- Ba2PbO3 (P2, No. 3): r2SCAN+rVV10 atomic volume 20.1 A^3/atom
- NbOs3 (Pm-3m, No. 221): r2SCAN atomic volume 14.9 A^3/atom
- AsB3N4 (P-43m, No. 215): GFN1-xTB (tight binding) atomic volume 8.2 A^3/atom
- CaIrO3 (Cmcm): r2SCAN atomic volume 11.3 A^3/atom [experiment: volume 11.31 Å³/atom (205 K, diffraction)]
- TiAg (P4/nmm, No. 129): PBEsol atomic volume 16.4 A^3/atom [experiment: TiAg (P4/mmm): volume 17.17 Å³/atom (diffraction)]
- zincblende CdSe: Stillinger-Weber (force field) atomic volume 27.7 A^3/atom [experiment: CdSe (P63mc): volume 28.05 Å³/atom (diffraction)]
- MoO3·H2O (Cmc21): r2SCAN+rVV10 atomic volume 10.7 A^3/atom
- CsScO2 (P6_3/mmc, No. 194): HSE06 atomic volume 16.0 A^3/atom
- NbSiAs (P4/nmm, No. 129), -3.6% isotropic strain within the (001) plane: r2SCAN atomic volume 15.4 A^3/atom [experiment: unstrained NbSiAs (P4/nmm): volume 16.04 Å³/atom (diffraction)]
- NaPt4Si3 (P4/mmm, No. 123): r2SCAN atomic volume 16.1 A^3/atom
- K3Bi2 (C2/c): r2SCAN+rVV10 atomic volume 40.4 A^3/atom
- fayalite (Fe2SiO4): r2SCAN+U atomic volume 11.1 A^3/atom [experiment: volume 10.96 Å³/atom (296 K, diffraction)]
- LiRuGe (P-3m1): r2SCAN atomic volume 13.3 A^3/atom
- NaInO2 (R-3m, No. 166): LDA atomic volume 12.0 A^3/atom
- Li2CdPb (R-3m, No. 166): r2SCAN atomic volume 19.9 A^3/atom [experiment: Li2CdPb (F-43m): volume 19.97 Å³/atom (diffraction)]
- 2H-Si0.5Ge0.5, +2.4% isotropic strain within the (0001) plane: Tersoff (force field) atomic volume 22.1 A^3/atom
- K3AsI (P-6m2), no spin: r2SCAN+rVV10 atomic volume 41.2 A^3/atom
- CaCu2H5 (Cmmm): r2SCAN atomic volume 8.4 A^3/atom
- ThSe (P6_3/mmc, No. 194): r2SCAN atomic volume 26.4 A^3/atom [experiment: ThSe (Fm-3m): volume 25.19 Å³/atom (diffraction)]
- MoTaCN (P3m1, No. 156): revPBE atomic volume 10.6 A^3/atom
- NaBeCl3 (C2/m): r2SCAN0 atomic volume 22.2 A^3/atom
- NbOsSi (Ima2): PBE atomic volume 15.0 A^3/atom
- rocksalt SrS, pressure: 4 GPa: r2SCAN atomic volume 25.9 A^3/atom [experiment: SrS (Fm-3m) at ambient pressure: volume 27.14 Å³/atom (diffraction)]
- SrEu(CO3)2 (R3m): r2SCAN+rVV10 atomic volume 12.4 A^3/atom